When InSbSe3 (R3m) (on the lattice of BiSbSe3) is calculated with PBE+D3(BJ) (remark: without LO-TO splitting), the highest-frequency Γ mode without LO–TO splitting is 195 cm^-1.

We ran DFT-LDA on CaMg₂ intermetallic (P6₃/mmc, hexagonal) and found that its calculated VBM–CBM gap is 0.00 eV.

When GaBPSb (P3m1, trigonal) (+1.5% biaxial strain in the (0001) plane) is calculated with MACE-MPA-0+D3(BJ) (machine-learned potential), the atomic volume is 19.7 Å^3/atom.

When cubic titanium trialuminide is calculated with PET-OMAD-S (machine-learned potential), the compression modulus is 98 GPa. When TiAl3 (tI8, I4/mmm) is measured, the bulk modulus is 105.6 GPa (polycrystal, average of single-crystal constants).

We ran r²SCAN on SnSiO4 (I41/amd) and found that its atomic volume is 10.6 Å^3/atom.

We ran DFT-LDA on an isolated sheet of titanium tin fluoride (TiSnF₈) (Cmmm, orthorhombic) (2 layers) and found that its cleavage energy is 0.49 J m-2.

When cubic caesium potassium antimonide is calculated with r²SCAN with spin-orbit coupling, the energy separation between the valence-band maximum and the split-off band in r2SCAN is 0.484 eV, the VBM spin splitting (r2SCAN) is 0.000 meV, the α_R (VBM, r2SCAN) is 0.00 eV Å, the r2SCAN spin splitting at the conduction band minimum is 0.000 meV and the Rashba parameter at the conduction band minimum (r2SCAN) is 0.00 eV Å.

We ran r²SCAN+rVV10 on Cr2S2ICl (Pmm2) and found that its calculated density is 4.02 g/cm3, its decomposition energy ΔE_d (compound minus competing phases) is 16 meV/atom and its cohesive energy E_c is 3.81 eV atom⁻¹.

When RbTa₂AsS₂ (R3̄m, rhombohedral) (no spin) is calculated with r²SCAN+rVV10, the calculated density is 8.33 g/cm3, the cohesive energy E_c is 5.38 eV atom⁻¹ and the total density of states (TDOS) at E_F is 0.05 per eV per atom.

When B₂AsSb (P4̄m2, tetragonal) (+3.6% biaxial strain in the (001) plane, other dimensions held) is calculated with GGA-PBEsol, the lowest zone-centre optic mode frequency (negative when imaginary) is 153.8 cm^-1.

When the rutile tin(IV) oxide (001) surface (4.9 Å film) is calculated with HSEsol, the surface ionisation energy is 7.53 eV. In experiments on SnO2 (rutile, P42/mnm), the surface ionisation energy is 8.5 eV.

When indium gallium sulfide (InGaS₂) (I4/mcm, tetragonal) is calculated with r²SCAN+rVV10, the heat of formation is -0.46 eV atom⁻¹.